For thallium, the first ionization energy is 589 kJ/mol. Cesium has a first ionization energy of 376 kJ/mol. The first ionization energy of the strontium atom is 549 kJ/mol. What is the first ionization energy of Lr? It is 479 kJ/mol.